Calculated properties

With r²SCAN, we obtain for Ca1 Cu1 La2 (#123) a resistivity times mean free path along worst axis of 26.5 ×10⁻¹⁶ Ω m².
With r2SCAN shifted to the HSE06 gap, we obtain for BaCu(SeO3)2 (C2/c) a refractive index at 589 nm (at 32° from a) of 1.69, a refractive index at 589 nm (at 31° from c) of 1.85 and a refractive index at 589 nm (along b) of 1.88.
Calculations on ordered HgSe$_{0.125}$Te$_{0.875}$ (#111) with N12 yield an elastic constant C33 of 48.65 GPa, an elastic constant C44 of 20.61 GPa and a Poisson's ratio (Hill average) of 0.335.
With r²SCAN, we obtain for Cu2 Ga2 Sc1 (#71) an electrons per atom (filled shells, Ga 4p) of 2.6 and a band centre from the Fermi level (filled shells, Ga 4p) of -3.20 eV.
Calculations on Ga1 Ni1 Pt1 Sc1 (10-10) (#186) (10.8 Å film) with r²SCAN yield a work function of 3.8 eV.
With r2SCAN+rVV10, we obtain for Mg1 Se4 Sn2 Sr1 (#10) a formation energy of -1.1 eV/atom.
Calculations on a substitutional Co impurity at the Y site ($\mathrm{Co_{Y}}$) in yttrium vanadate (#63) with r2SCAN with HSE06 band edges yield a transition level above valence band (-1/-2) of 4.60 eV.
Calculations on Au1 N1 Ti2 (#63) with r²SCAN yield an interband ε2 (0.5 eV) of 66, an interband ε2 (0.75 eV) of 42, an interband ε2 (1 eV) of 40, an interband ε2 (1.25 eV) of 32, an interband ε2 (1.5 eV) of 28 and an interband ε2 (2 eV) of 20.
Calculations on Ir2CuAl6 (P-3m1) with PBEsol yield an elastic constant C33 of 188.3 GPa, an elastic constant C44 of 36.87 GPa, a Poisson's ratio (Hill average) of 0.359, a longitudinal speed of sound in a polycrystal of 5.093 km/s, a transverse speed of sound in a polycrystal of 2.390 km/s and an elastic Debye temperature of 315.2 K.
With r2SCAN+rVV10, we obtain for Ce3 K4 S8 Th1 (#166) a sizes of spin moments (with spin-orbit coupling, Ce) of 1.06 μB and a net spin moment (with spin-orbit coupling) of 3.76 μB per formula unit.
Calculations on FePtNi10 (C2/m) (-2.4% uniaxial strain along [010]) with MGGAC yield a density of states within about 0.4 eV of the Fermi level of 0.712 states/eV per atom, a spin polarisation near the Fermi level of -61.68 % and a largest spin moment on one atom of 3.261 μB.
With r²SCAN, we obtain for Al5 Ba2 Ga1 Sr3 (#187) a nearest neighbours (Al–Al) of 2.70 Å, a nearest neighbours (Sr–Al) of 3.40 Å, a nearest neighbours (Sr–Ga) of 3.40 Å and a nearest neighbours (Ba–Al) of 3.64 Å.
Calculations on F7 Sr1 Ta1 (110) (#11) with r²SCAN yield a surface energy of 0.4 J/m2.
Calculations on C$_{6}$H$_{10}$S$_{2}$ (#14) (+1.5% biaxial strain in the (001) plane) with HISS yield a theoretical band gap of 5.4 eV.
Calculations on Ti2Ru5OsAl4 (P-3m1) with RPBE (remark: −1.19 eV on another face) yield an adsorption energy of N by RPBE of -0.97 eV.
Calculations on B1 hafnium(III) nitride with r²SCAN yield a volume of 12 Å³/atom. When it is measured, the volume is 11.53 Å³/atom (diffraction).
Calculations on Al1 Sn2 Sr2 (#72) with r²SCAN (remark: metallic, and in good metals electrons carry most of the heat) yield a bulk over shear modulus of 2.20, a longitudinal sound speed of 3.59 km/s, a transverse sound speed of 1.91 km/s, a mean sound speed of 2.14 km/s, a Debye temperature of 198 K and a minimum lattice thermal conductivity of 0.40 W/(m K).
Calculations on the P–vacancy pair (E center) ($\mathrm{V_{Ge}}$–$\mathrm{P_{Ge}}$) in α-germanium with HSE06 (remark: another spin is within 0.1 eV) yield a net spin moment (charge -1) of 0 μB.
Calculations on PtGe (P4/nmm) with r²SCAN yield a density of states within about 0.2 eV of the Fermi level of 0.147 states/eV per atom, a Drude plasma energy (mean over directions) of 4.678 eV, a Drude plasma energy (in the basal plane) of 4.674 eV, a Drude plasma energy (along c) of 4.685 eV, a resistivity times mean free path, ρλ (mean over directions) of 23.35 10⁻¹⁶ Ω m² and a resistivity times mean free path, ρλ (in the basal plane) of 23.86 10⁻¹⁶ Ω m².
Calculations on Ga1 N1 Zr6 (#148) with LDA yield a density of states within about 0.2 eV of the Fermi level of 0.961 states/eV per atom.
Calculations on LuTi2Co3 (P4/mmm) with r2SCAN+rVV10 yield a density of states within about 0.4 eV of the Fermi level of 0.429 states/eV per atom, a spin polarisation near the Fermi level of 60.38 % and a largest spin moment on one atom of 1.310 μB.
With r²SCAN, we obtain for SrB2O3F2 (P31m) a mean electron effective mass of 0.51 m_e.
Calculations on Co1 Cu7 (#225) with TM (remark: not the ground state) yield a net magnetic moment of 0.2 μB/atom.
With r²SCAN, we obtain for Cu7 Zn1 (#225) a theoretical band gap of 0.0 eV.